Y2HfO5 in Cmcm was studied in an estimate of Ce³⁺'s light (r2SCAN+U ΔSCF and a learned potential's force constants), where its estimated Stokes shift for trivalent cerium equals 0.54 eV and its estimated bandwidth of each component of the Ce³⁺ emission doublet at 300 K equals 314 meV.

CaAl2SiO6 in P21/c was studied in an estimate of Ce³⁺'s light (PBEsol ΔSCF and a learned potential's force constants), where its estimated Stokes shift for trivalent cerium equals 0.33 eV and its estimated bandwidth of each component of the Ce³⁺ emission doublet at 300 K equals 236 meV.

K2LiGdH6 in Fm-3m was studied in an estimate of Ce³⁺'s light (r2SCAN+U ΔSCF and a learned potential's force constants) (remark: in a strongly distorted host), where its estimated Stokes shift for trivalent cerium equals 0.31 eV and its estimated bandwidth of each component of the Ce³⁺ emission doublet at 300 K equals 324 meV.

monazite-type yttrium(III) phosphate was studied in an estimate of Ce³⁺'s light (PBEsol ΔSCF and a learned potential's force constants), where its estimated Stokes shift for trivalent cerium equals 0.63 eV and its estimated bandwidth of each component of the Ce³⁺ emission doublet at 300 K equals 315 meV.